Computed values

At the r²SCAN level, Rb2TeAt6 (space group I4/m) shows a lattice parameter a of 8.229 Å and a c-axis lattice parameter of 12.74 Å. At the r²SCAN level, Ta2NbRu (space group Fm-3m) shows a lattice parameter a of 6.423 Å, a ρ of 13.93 g/cm^3, a mean distance to the closest neighbouring atom of 2.781 Å and a minimum interatomic distance of 2.781 Å. At the HSE06 level, Rb2TeCl4Br2 (space group I4/mmm) (uniaxial strain ε = +1.6% along [110]) shows a lattice parameter a of 7.560 Å, a c-axis lattice parameter of 10.62 Å, a ρ of 3.283 g/cm^3, a mean distance to the closest neighbouring atom of 2.841 Å, a minimum first-shell distance around Te of 2.532 Å and a largest Te–ligand distance in the first coordination shell of 2.697 Å. At the PBE0 level, Bi2Fe4O9 (space group Pbam) shows a lattice parameter a of 8.051 Å, a b of 8.453 Å and a c-axis lattice parameter of 6.022 Å. In the lab, Bi2Fe4O9 (Pbam) shows a = 7.94, b = 8.44, c = 6.01 Å (diffraction, on the paper's own axes).